Sn₂SeS₃ in R3̄m, No. 166 was studied in WC, where its G_Hill equals 24.59 GPa, its VRH Young's modulus equals 60.74 GPa, its elastic constant C11 equals 70.45 GPa, its elastic constant C12 equals 20.29 GPa and its elastic constant C13 equals 19.77 GPa. Experimentally, LiH (Fm-3m) has a shear modulus of 35 GPa (polycrystal, 298 K, 7Li isotope, ultrasound), a Young's modulus of 78.1 GPa (polycrystal, 298 K, 6Li isotope, ultrasound), a C11 of 63.6 GPa (single crystal, ultrasonic sound velocity), a C12 of 15 GPa (single crystal, 298 K, natural Li isotopes, adiabatic) and a C44 of 42.4 GPa (single crystal, ultrasonic sound velocity). LiH in Fm-3m was studied in DFT (LDA), where its G_Hill equals 49.04 GPa, its VRH Young's modulus equals 104.9 GPa, its elastic constant C11 equals 101.4 GPa, its elastic constant C12 equals 10.23 GPa and its elastic constant C44 equals 51.49 GPa. antiperovskite InTi₃N was studied in DFT-PBEsol, where its G_Hill equals 33.70 GPa, its VRH Young's modulus equals 94.72 GPa, its elastic constant C11 equals 192.4 GPa, its elastic constant C12 equals 154.3 GPa, its elastic constant C44 equals 49.43 GPa and its Voigt-Reuss-Hill Poisson ratio ν_VRH equals 0.406. Within DFT (LDA), Zn₂CdMgO₄ in P3m1, No. 156 is found to have a G_Hill of 30.70 GPa, a VRH Young's modulus of 85.54 GPa, an elastic constant C11 of 176.9 GPa and an elastic constant C12 of 109.2 GPa. AlB₃N₄ in P4̄3m, No. 215 (shear strain of +2.25% between the [110] and [001] directions) was studied in DFT-PBEsol, where its G_Hill equals 243.4 GPa, its VRH Young's modulus equals 580.7 GPa, its total energy per atom referenced to zero strain equals 3.255 meV atom⁻¹, its τ equals 6.652 GPa and its Voigt-Reuss-Hill Poisson ratio ν_VRH equals 0.193. Ag2CuIn in P-6m2 was studied in PET-OMAD-S (machine-learned potential), where its G_Hill equals 32.09 GPa, its VRH Young's modulus equals 86.49 GPa, its elastic constant C11 equals 129.8 GPa, its elastic constant C12 equals 82.86 GPa, its elastic constant C13 equals 70.76 GPa and its elastic constant C33 equals 142.9 GPa. Within PET-OMAD-S (machine-learned potential), WV₃ in Fm3̄m, No. 225 is found to have a G_Hill of 30.77 GPa, a VRH Young's modulus of 87.72 GPa, a highest zone-center phonon frequency of the computed cell of 293.5 cm⁻¹, an alloy formation energy referenced to the Im3̄m phases of vanadium and tungsten of -51.30 meV atom⁻¹, a Voigt-Reuss-Hill Poisson ratio ν_VRH of 0.425 and an aggregate compressional wave velocity VP of 4.805 km s⁻¹. Experiment gives KCl (Fm-3m) a shear modulus of 10.2 GPa (polycrystal, 99% dense), a Young's modulus of 23 GPa (polycrystal, 298 K), a C11 of 40.69 GPa (NaCl type, single crystal, 298 K, adiabatic), a C12 of 6.9 GPa (sylvite, single crystal, 298 K), a C44 of 6.2 GPa (rock-salt, single crystal, 293 K) and a Poisson's ratio of 0.28. potassium chloride (KCl) was studied in DFT-PBEsol, where its G_Hill equals 10.17 GPa, its VRH Young's modulus equals 25.92 GPa, its elastic constant C11 equals 45.15 GPa, its elastic constant C12 equals 6.15 GPa, its elastic constant C44 equals 6.37 GPa and its Voigt-Reuss-Hill Poisson ratio ν_VRH equals 0.274.